First-principles data

compound	symmetry	case	theory	result	measured
ordered Hg0.2Cd0.8S	R3m	holes	HSE06 with spin–orbit coupling	Seebeck coefficient at 900 K (doping 1e+18 per cm³) 667 μV/K; Seebeck coefficient at 900 K (doping 1e+19 per cm³) 469 μV/K; Seebeck coefficient at 900 K (doping 1e+20 per cm³) 273 μV/K; Seebeck coefficient at 900 K (doping 1e+21 per cm³) 109 μV/K	-
Al2Ni4Ti3	P-3m1	-	r2SCAN meta-GGA	wavelength (dip in reflectance) 660 nm; reflectance (dip in reflectance) 46 %	-
MgRhGe	I4/mmm	-	r2SCAN meta-GGA	states at the Fermi level 0.21 per eV per atom	-
PbNiCo3O8	C2/m	-	r2SCAN+U	nearest neighbours (Co–O) 1.85 Å; nearest neighbours (Ni–O) 2.02 Å; nearest neighbours (Pb–O) 2.21 Å	-
SrGeO3	Pm-3m	-	HSEsol	formation energy -2.40 eV/atom	-
Ca3Mg	P63/mmc	-	r2SCAN meta-GGA	width of hyperbolic range 0.00 eV; mean interband ε2 from 800 to 2500 nm 30	-
Ca3P6O6N8	P-3	electrons in the conduction band	r2SCAN with spin–orbit coupling	highest power factor over relaxation time (with a coefficient of at least 100 microvolt per K, 300 K) 4.0 ×10¹⁰ W/(m K² s)	-
CaCo2B6	Immm	-	r2SCAN meta-GGA	formation energy -0.35 eV/atom	-
FeMg2O3	P-1	-	HSE06 hybrid DFT	sizes of the largest moments within atomic spheres (Fe) 3.46 μB	-
Ga2SrTe4	Cccm	-	MS0	volume 33.7 Å³/atom	volume 32.54 Å³/atom (diffraction)
Zn5AgNi4	P4/mmm	-	r2SCAN meta-GGA	interband ε2 (3 eV) 8.2; interband ε2 (5 eV) 7.0	-
NiWB2	C2/m	-	r2SCAN meta-GGA	calculated band gap 0.00 eV	-